Simulation summary

r2SCAN run on YCr4C4 [P42/nmc, no. 137] finished: volume = 10.4 Å³/atom
r2SCAN run on Ba2Zn3 [Immm, no. 71] finished: volume = 29.8 Å³/atom
BEEF-vdW run on BaCdCu2Zn [I-4m2, no. 119] finished: volume = 23.3 Å³/atom
MACE-MPA-0 (machine-learned potential) run on Al2Te3 [Imm2] finished: volume = 33.3 Å³/atom
HSE06 run on CaInVF6 [P312, no. 149] finished: volume = 18.4 Å³/atom
PBEsol run on ordered NaMg0.5Zn0.5As [P-4m2, no. 115] finished: volume = 21.5 Å³/atom
r2SCAN run on PbTaSe2 [P-6m2, no. 187] finished: volume = 24.5 Å³/atom; vs observed: volume 23.96 Å³/atom (diffraction)
r²SCAN+rVV10 run on rock salt ZrS [Fm-3m, no. 225] finished: volume = 17.7 Å³/atom; vs observed: ZrS (P4/nmm): volume 19.88 Å³/atom (diffraction)
r2SCAN run on ScMgZn3 [Cmcm, no. 63] finished: volume = 17.4 Å³/atom
MACE-MPA-0 (machine-learned potential) run on TaNbMo8 [Cmmm] finished: volume = 16.1 Å³/atom
r2SCAN run on Hf2NiS4 [Cm] finished: volume = 19.0 Å³/atom
HSE06 run on ordered MgAl0.5Ga1.5O4 [R-3m, no. 166] finished: volume = 10.1 Å³/atom
r²SCAN+rVV10 run on black phosphorus (P) finished: volume = 19.7 Å³/atom; vs observed: volume 19.03 Å³/atom (293 K, diffraction)
r2SCAN run on MgZn2In [P4/mmm, no. 123] finished: volume = 18.4 Å³/atom
rev-vdW-DF2 run on In2Al2As3Sb [R3m], +2% uniaxial strain along [1-100] finished: volume = 28.3 Å³/atom
r2SCAN run on MnPt5 [Cmmm, no. 65] finished: volume = 15.1 Å³/atom